Computed values

When HfS2 (space group P21/m) (at 600 K) is calculated with DFT (r2SCAN), the frequency at 50% cumulative lattice thermal conductivity for 100 nm grains is 68 cm^-1 and the frequency at 90% cumulative lattice thermal conductivity for 100 nm grains is 231 cm^-1.

We ran DFT (r2SCAN) on AgPt4Eu (space group F-43m) and found that its V_zz(Eu) is 0.00 ×10²¹ V/m² and its V_zz(Ag) is 0.00 ×10²¹ V/m².

When CrTlH2Cl8 (space group P-1) is calculated with r2SCAN+U+rVV10, the calculated smallest direct gap is 2.45 eV and the calculated E_gap with SO coupling is 2.43 eV.

We ran DFT (r2SCAN) on CuZnPt2Ba4Sb4 (space group Imm2) and found that its mean atomic volume is 30.1 Å³/atom.

When ordered Hf0.5Zr0.5N (space group Pmmn) is calculated with HSE12, the electronic density of states near the Fermi level (within about 0.4 eV) is 0.184 states/eV per atom.

We ran r2SCAN+U on Sc3NpB4O12 (space group R3) and found that its Np atomic magnetic moment μ(Np) is 3.54 μB.

We ran MACE-MPA-0 (machine-learned potential) on In5Al3N8 (space group Cm) and found that its E_f is -0.46 eV per atom.

When Cu5RuO4 (space group C2/c) is calculated with DFT (r2SCAN), the max. atomic moment is 0.76 μB, the magnetization is 0.00 T, the magnitude of the spin polarization at the Fermi level is 0.00 % and the energy gain of the FM state over the most stable alternative spin configuration is -32 meV per magnetic atom.

We ran DFT (r2SCAN) on the (01-1) surface of Sr2Sc2(B2O5)(BO3)2 (space group P-1) (ending in Sr over O) and found that its surface energy per unit area is 0.69 J/m^2.

We ran DFT (r2SCAN) on CoMnSi (space group P-62m) and found that its absorption cross section per particle volume (C_abs/V) for a small sphere immersed in water, 400 to 700 nm is 11 μm²/μm³ and its absorption cross section per particle volume (C_abs/V) for a small sphere immersed in water, 700 to 1350 nm is 3.8 μm²/μm³.

We ran r2SCAN+U on InGaCrF6 (space group C2) and found that its Cr atomic magnetic moment μ(Cr) is 3.14 μB.

We ran DFT (r2SCAN) on Ca2IrCuAl4 (space group Amm2) and found that its modulus of elasticity in shear is 46.1 GPa, its Young's modulus (Y) is 111 GPa, its Poisson's ratio ν is 0.21, its volumetric mass density is 4.72 g/cc, its bulk modulus (K) is 59.7 GPa and its universal elastic anisotropy index is 0.64.

When the (10-11) surface of Fe3Ga2 (space group R-3m) (13.5 Å film) is calculated with PBEsol+DMFT, the largest persistent d-electron local moment in the paramagnet is 2.433 μB and the largest unscreened (instantaneous) d-shell local moment is 2.689 μB.

We ran DFT (r2SCAN) on CoZnCsH6 (space group P312) and found that its average electron effective mass is 0.89 m₀.

We ran HSE06 + spin-orbit coupling on n-type conduction in GaRh2Nb2Sb (space group I-42d) and found that its thermopower S with 1e+18 carriers/cm³ at 300 K is -430 μV/K, its thermopower S with 1e+19 carriers/cm³ at 300 K is -243 μV/K, its thermopower S with 1e+20 carriers/cm³ at 300 K is -94 μV/K and its thermopower S with 1e+21 carriers/cm³ at 300 K is -20 μV/K.

When Ti5Bi4Sr2O18 (space group P1) is calculated with r2SCAN, on the structure from HSE06, of the electrons alone, at long wavelengths, the n_r2SCAN is 2.383 and the Δn (r2SCAN) is 0.088.

When Sr2CrF6 (space group P42/mnm) is calculated with r2SCAN+U, the distance to the convex hull is 141 meV per atom and the volumetric mass density is 3.73 g/cc.

We ran hybrid DFT (HSE06) on PuCu2Li2S4 (space group C2/m) and found that its calculated energy gap is 0.88 eV.

We ran optB88-vdW on YLuGe2 (space group Pmma) (1 + 1 superlattice) (remark: doubtful: the cell isn't fully relaxed) and found that its mean atomic volume is 22.4 Å³/atom.

We ran r2SCAN+rVV10 with HSE06 band edges on sodalite-type Ca4Al6O13(100) with a hexagonal TiB2(10-12) overlayer (remark: this method failed a lab check: a barrier's change between two metals on one substrate) and found that its n-SBH is 0.456 eV and its p-SBH is 5.14 eV.

When trigonal BaSi2 (-0.75% biaxial strain parallel to (10-10)) is calculated with DFT (PBEsol), the electronic density of states near the Fermi level (within about 0.2 eV) is 0.382 states/eV per atom, the mean carrier speed at the Fermi energy is 5.859 10⁵ m/s, the E(ε) − E(0) is 0.875 meV per atom and the half-trace of the in-plane stress tensor (compression negative) is -0.849 GPa.

We ran rev-vdW-DF2 on NiO (space group Fm-3m) and found that its second-order elastic constant C33 is 366 GPa, its second-order elastic constant C44 is 57.1 GPa and its second-order elastic constant C66 is 57.1 GPa. Experimentally, it has a C44 of 105 GPa (298 K, ultrasonic).

We ran DFT (r2SCAN) on Rb2B4O5(OH)4·H2O (space group P-1) and found that its calculated smallest direct gap is 5.84 eV.

We ran r2SCAN with HSE06 band edges on Nd on Ag's site in KAgO (space group I4/mmm) (remark: further charges may be stable; 4f levels left out) and found that its (+2/+1) defect level above the top of the valence band is 1.58 eV, its (+2/+1) defect level below the bottom of the conduction band is 1.36 eV, its (+1/0) defect level above the top of the valence band is 2.35 eV and its (+1/0) defect level below the bottom of the conduction band is 0.59 eV.